Simulation summary

r²SCAN run on CoNi3SiGe [P3m1, #156], external pressure of 6 GPa finished: volume = 11 Å³/atom
r²SCAN run on Sr2Zn4In3Ge [P-4m2] finished: interband ε2 (3 eV) = 17, interband ε2 (5 eV) = 4.5
r2SCAN+U run on Sr2FeWO6 [P-1] finished: electrons per atom (filled shells, Fe 3d) = 6.1, band centre from the valence band top (filled shells, Fe 3d) = -3.57 eV, electrons per atom (filled shells, W 5d) = 3.0, band centre from the valence band top (filled shells, W 5d) = -6.04 eV, electrons per atom (filled shells, O 2p) = 5.1, band centre from the valence band top (filled shells, O 2p) = -4.08 eV
DD-RSH-CAM run on Bi3In5S12 [C2/m, #12], Pb incorporated on the Bi sublattice, lattice site 4i, frac. coords [0.45, 0, 0.29] finished: transition level above valence band (+1/-1) = 0.31 eV, transition level below conduction band (+1/-1) = 1.93 eV
r2SCAN+U run on Y2Co(SO4)2(TeO3)2 [P-1, #2] finished: Curie Weiss temperature = -2.8 K
r²SCAN run on cadmium metaarsenate [P-31m, #162] finished: electrons per atom (filled shells, O 2p) = 5.0, band centre from the valence band top (filled shells, O 2p) = -2.46 eV
r²SCAN run on Zr3Ni4Ge2Si2 [Immm, #71] finished: electrons per atom (filled shells, Zr 4d) = 3.2, band centre from the Fermi level (filled shells, Zr 4d) = -2.95 eV, electrons per atom (filled shells, Ni 3d) = 8.9, band centre from the Fermi level (filled shells, Ni 3d) = -2.55 eV, electrons per atom (filled shells, Ge 4s) = 1.3, band centre from the Fermi level (filled shells, Ge 4s) = -9.60 eV
r2SCAN + SOC run on NiPt4Al [Cmmm, #65] finished: magnetic anisotropy constant = 0.47 MJ/m³, magnetic anisotropy energy = 0.25 meV per magnetic atom, spin magnetisation = 0.18 T
HSE06 run on IGZO [R3m, #160], O vacancy defect, position 3a, x/a = 0, y/b = 0, z/c = 0.36 (remark: further charges may be stable) finished: transition level above valence band (+2/0) = 2.70 eV, transition level below conduction band (+2/0) = 0.32 eV
r²SCAN run on Sr3Th3NpN8 [R-3m, #166] finished: nearest neighbours (Np–N) = 2.19 Å, nearest neighbours (Th–N) = 2.47 Å, nearest neighbours (Sr–N) = 2.73 Å
r2SCAN+SOC run on MnIn2 [P4/mmm, #123] finished: magnetic moment = 1.1 μB/atom
PET-OMat-S (machine-learned potential) run on BaAg5 [F-43m] finished: lowest optical phonon at the zone centre (negative if imaginary) = 41.06 cm⁻¹
r²SCAN run on LaPdGe2Si [I4mm, #107] finished: elastic constant (C11) = 155 GPa, elastic constant (C12) = 76.1 GPa, elastic constant (C13) = 76.3 GPa, elastic constant (C33) = 154 GPa, elastic constant (C44) = 55.7 GPa, elastic constant (C66) = 43.6 GPa
r²SCAN run on wurtzite boron monoarsenide, external pressure of 12 GPa finished: lowest optical phonon at the zone centre (negative if imaginary) = 136.4 cm⁻¹, mean lattice thermal conductivity at 300 K = 1187 W/(m K), lattice thermal conductivity across the c axis at 300 K = 1265 W/(m K), lattice thermal conductivity along the c axis at 300 K = 1030 W/(m K), mean lattice thermal conductivity at 300 K with a single isotope of each element = 1366 W/(m K) [experimental value: BAs (F-43m) at ambient pressure: thermal conductivity 2400 W/(m K) (295 K, nanosecond TDTR with no transducer), thermal conductivity 1320 W/(m K) (295 K); BAs (zincblende, F-43m) at ambient pressure: thermal conductivity 1300 W/(m K) (single crystal, 298 K)]
r²SCAN run on Sc5Ni4Ir [P4/mmm] finished: volume = 16 Å³/atom
r²SCAN run on Mg3SeTe2 [P-3m1, #164] finished: formation energy = -1.1 eV/atom
r2SCAN+rVV10 run on RbK(OH)Br [P21/m] finished: hole mass (along b) = 8.1 m_e
r²SCAN run on NbSeBr [R3m, #160] finished: magnetic moment = 0.2 μB/atom
r2SCAN+rVV10 run on Ca5GeSb2 [Pnma, #62] finished: electrons per atom (filled shells, Sb 5p) = 4.9, band centre from the valence band top (filled shells, Sb 5p) = -1.73 eV
PBEsol run on HfMoSi [P-62m, #189] finished: volume = 16 Å³/atom
HSE06+D3 run on C2H6Zn [P21/c], at 8 GPa (remark: without LO-TO splitting) finished: highest zone-center phonon = 3206 cm-1
r2SCAN + SOC run on Hg2CdS3 [Cmc21], holes (remark: The undoped crystal's own electrons and holes change the coefficient by 10 μV/K or more up to 10¹⁸ per cm³ at 600 K and up to 10¹⁹ at 900 K, and the second set's often at heavier doping and lower temperature too. Those values, of which some even have their sign reversed, hang on the gap, and on giving electrons and holes the same relaxation time. r2SCAN usually makes a gap too narrow. HSE06 gives these bands a gap of 1.02 eV) finished: Seebeck coefficient at 900 K (doping 1e+18 per cm³) = -162 μV/K, Seebeck coefficient at 900 K (doping 1e+19 per cm³) = 292 μV/K, Seebeck coefficient at 900 K (doping 1e+20 per cm³) = 317 μV/K, Seebeck coefficient at 900 K (doping 1e+21 per cm³) = 143 μV/K
r²SCAN run on Cu3Si [Pm-3m] finished: unscreened plasma energy of free electrons = 8.23 eV, lowest plasmon = 19.13 eV, plasmonic quality −ε1/ε2 at 633 nm = 1.6, sunlight absorbed by an opaque piece = 25 %, daylight through a 10 nm film = 38 %, mean interband ε2 from 800 to 2500 nm = 20
r2SCAN+rVV10 with HSE06 band edges run on AgBi2Se3Cl [P21/m], interstitial H, in the growth that favours it most finished: formation energy with Fermi level at valence band top (charge +1) = 0.78 eV, formation energy with Fermi level at valence band top (charge -1) = 2.37 eV
r²SCAN run on Rb2AcYTe4 [P2/m] finished: lowest optical phonon at the zone centre (negative if imaginary) = 43.91 cm⁻¹, mean electronic relative permittivity = 5.357, long-wavelength refractive index (mean over directions) = 2.314
r²SCAN run on barium aluminum silicate [P-3, #147] finished: strongest Raman line = 102 cm-1, strongest Raman line percent of area = 40, strongest Raman line efficiency = 29 ×10⁻⁹ per cm per sr, total Raman efficiency = 73 ×10⁻⁹ per cm per sr, mean electronic permittivity = 2.49
r²SCAN run on Ti2IrAl3 [P6_3/mmc, #194] finished: plasma frequency = 2.51 eV, rms Fermi velocity = 2.69 ×10⁵ m/s, resistivity times mean free path = 23.2 ×10⁻¹⁶ Ω m², lowest plasma frequency = 2.21 eV, highest plasma frequency = 3.03 eV, resistivity times mean free path along best axis = 17.2 ×10⁻¹⁶ Ω m²
r2SCAN+U+rVV10 run on Na2CuPdBr6 [P2_1/c, #14] finished: quadrupole coupling size (Cu) = 10.2 MHz, highest NQR line (Cu) = 5.20 MHz
r2SCAN+rVV10 with HSE06 band edges run on P-6m2 TaN(11-20) on P-3m1 ZrS2(0001) (remark: this method failed a lab check: a barrier's change between two metals on one substrate) finished: electron barrier = 0.20 eV, hole barrier = 1.47 eV
HSE06 run on Sn2GeS4 [Cm, #8] finished: computed least direct gap = 1.18 eV, computed band gap with spin-orbit coupling = 0.87 eV, computed least direct gap with spin-orbit coupling = 1.16 eV
r²SCAN run on Ca2ZnSn2 [C2/m] finished: absorption of a small sphere in water (400 to 700 nm) = 11 μm²/μm³, absorption of a small sphere in water (700 to 1350 nm) = 3.8 μm²/μm³
PBEsol run on lacunar spinel AlMo4S8 [F-43m, #216] finished: density = 4.91 g/cm³, energy above competing phases = 23 meV/atom, states at Fermi level = 0.76 per eV per atom